Simulation summary

RuInAs (space group P6̄2m) was studied in optB88-vdW, where its average volume per atom equals 18.2 Å^3/atom.

ZnLiCsO₂ (space group I4̄m2) was studied in PBEsol+U, where its average volume per atom equals 14.6 Å^3/atom.

AgLuS₂ (space group I4₁md) was studied in DFT-r2SCAN, where its average volume per atom equals 21.0 Å^3/atom.

Zn₂CuBa (space group Cmcm) (ε_[100] = -0.75%, uniaxial) was studied in DFT-r2SCAN, where its average volume per atom equals 22.7 Å^3/atom.

Within DFT-r2SCAN, BiLa₃O₆ (space group R3̄) is found to have an average volume per atom of 18.1 Å^3/atom.

Within r2SCAN+rVV10, In2SiS3 (space group P-1) is found to have an average volume per atom of 25.1 Å^3/atom.

RbBi₂SeO₃F₅ (space group P2₁/c) was studied in DFT-r2SCAN, where its average volume per atom equals 15.7 Å^3/atom. In experiments on RbBi2SeO3F5 (P-1), the volume is 15.81 Å³/atom (293 K, diffraction).

Within DFT-r2SCAN, MgY2S3 (space group P-3m1) is found to have an average volume per atom of 20.1 Å^3/atom.

InAl2P3 (space group I-4m2) (+1% uniaxial strain along [001]) was studied in GFN1-xTB (tight binding), where its average volume per atom equals 23.1 Å^3/atom.

Within DFT-r2SCAN, Cr₅Se₈ (space group P3̄m1) is found to have an average volume per atom of 20.3 Å^3/atom.

Cr₂N (space group P3̄1m) was studied in r2SCAN0, where its average volume per atom equals 11.3 Å^3/atom. Experimentally, it has a volume of 9.97 Å³/atom (diffraction).

Within SOGGA, In₂Sc₃GdN₆ (space group P3m1) is found to have an average volume per atom of 12.2 Å^3/atom.

Within r2SCAN+rVV10, ZnCd₃S₃Te (space group R3m) is found to have an average volume per atom of 25.6 Å^3/atom.

Mn₂Tl₃LiCl₉ (space group P3̄m1) was studied in r2SCAN+U, where its average volume per atom equals 24.4 Å^3/atom.

Mn₂VTi (space group Fm3̄m) was studied in DFT-r2SCAN, where its average volume per atom equals 13.1 Å^3/atom.

GaNaGeO₄ (space group I4̄) was studied in DFT-r2SCAN, where its average volume per atom equals 14.2 Å^3/atom.